When CaMg2N2 in P-3m1 is calculated with r2SCAN, the lowest optical phonon at the zone centre (negative if imaginary) is 188.9 cm⁻¹.
Measurements on HgGa2Se4 (I-4) find a bulk modulus of 39 GPa (powder, high-pressure XRD to 13.2 GPa in methanol-ethanol). We ran PET-OMAD-S (machine-learned potential) on defect chalcopyrite mercury gallium selenide and found that its bulk modulus is 35 GPa.
When the Y-Zn-Ga compound YZnGa in P-6m2 is calculated with r2SCAN, the density is 6.22 g/cm³, the cohesive energy is 3.47 eV/atom and the states at Fermi level is 0.124 per eV per atom.
When Cs<sub>3</sub>CuTiS<sub>4</sub> (cesium copper titanium sulfide) in C2 is calculated with r2SCAN, the volume is 35 Å³/atom.
We ran r2SCAN on KYMo<sub>2</sub>O<sub>8</sub> (potassium yttrium molybdenum oxide) in P422 and found that its bulk modulus is 85 GPa.
In experiments on VOF (rutile, P42/mnm), the density is 4.46 g/cm³ (directly observed density). We ran PBE on vanadium(III) oxyfluoride (VOF) in P2<sub>1</sub>/c and found that its density is 4.32 g/cm³, its energy above competing phases is 150 meV/atom, its cohesive energy is 5.61 eV/atom and its states at Fermi level is 0.72 per eV per atom.
Measurements on YTaO4 (phase not stated) find a density of 7.5 g/cm³ (Nb-activated phosphor). We ran r2SCAN+rVV10 on fergusonite yttrium tantalate in C2/c and found that its density is 7.61 g/cm³, its energy above competing phases is -68 meV/atom and its cohesive energy is 7.63 eV/atom.
We ran r2SCAN on Pb3GeS4 in P-1 and found that its electronic permittivity is 10.48, its lowest optical vibration at Γ is 33 cm⁻¹ and its highest vibration at Γ, with the longitudinal shift is 289 cm⁻¹.
When cubic perovskite LaCuO<sub>3</sub> is calculated with PBE, the density is 7.15 g/cm³, the energy above competing phases is 68 meV/atom, the cohesive energy is 5.38 eV/atom and the states at Fermi level is 0.23 per eV per atom.
Experiment gives H2Si2O3 (R-3) a volume of 12.80 Å³/atom (29 K, diffraction). When hydrogen silsesquioxane (H<sub>2</sub>Si<sub>2</sub>O<sub>3</sub>) in P6mm is calculated with r2SCAN, the volume is 16 Å³/atom.
We ran PBEsol on ordered Li<sub>2</sub>Se<sub>0.75</sub>S<sub>0.25</sub> in Pm-3m and found that its static permittivity is 8.
We ran r2SCAN on Os<sub>2</sub>SiB<sub>2</sub> in Cmmm and found that its net moment is 0.0 μB/atom.